r2SCAN+rVV10 predicts that K2NiC25NPF10 (space group P1) has a volume of 12.8 Å3/atom.
r2SCAN+D3 predicts that K2Sn2S5 (space group C2/c) has a ΔEf of -0.94 eV/atom.
r²SCAN predicts that TaSr3LiO6 (space group R-3c) has a per-axis u_rms of Li at T = 0 K of 11.8 pm, a per-axis u_rms of Li at T = 300 K of 22.1 pm, a per-axis u_rms of O at T = 0 K of 6.3 pm, a per-axis u_rms of O at T = 300 K of 10.5 pm, a per-axis u_rms of Sr at T = 0 K of 3.9 pm and a per-axis u_rms of Sr at T = 300 K of 7.9 pm.
HSE gives A15 V3Ir (space group Pm-3n) (+1.5% shear strain between [001] and [110]) a frequency of the lowest Γ-point optical mode (negative values denote imaginary frequencies) of 147.9 cm^-1.
r²SCAN predicts that Ni3Cs2S4 (space group Fmmm) (at 300 K) has a κph ∥ a of 4.3 W/m·K, a κL along b of 3.8 W/m·K and a phonon thermal conductivity parallel to c of 0.40 W/m·K.
r²SCAN predicts that a (10-12) slab of InPd2La (space group P6_3/mmc) (top layer Pd, then LaPd) has a WF of 3.50 eV.
HSE06+D3 predicts that KBrF4 (space group I4/mcm) has a theoretical Eg (direct) of 5.32 eV, a bandgap calculated with spin–orbit coupling (SOC) of 5.27 eV, a ρ of 3.09 g/cm^3 and an E_compound − E_competing phases of -73 meV/atom.
r²SCAN gives WAl3 (space group P4/mmm) a ρ of 7.071 g/cm^3, a mean nearest-neighbour (NN) spacing of 2.746 angstrom, an a-axis lattice constant of 2.746 angstrom, a lattice parameter c of 8.245 angstrom and a mean W-site bond distance (CN = 12) of 2.788 angstrom.
PBEsol ΔSCF, scaled to measurement gives Gd6O(CO3)6(OH)4 (space group P3) a predicted lowest Ce³⁺ 4f → 5d excitation energy of 3.68 eV.
r²SCAN predicts that Ba2BiIrO6 (space group R-3) has a K0 of 137 GPa.
r²SCAN gives CaLi2P2O7 (space group R32) a shortest P–O bond length of 1.52 angstrom, a shortest Li–O bond length of 1.86 angstrom and a shortest Ca–O bond length of 2.38 angstrom.
HSE gives SiH (space group P-3m1) a theoretical band-gap energy of 2.74 eV.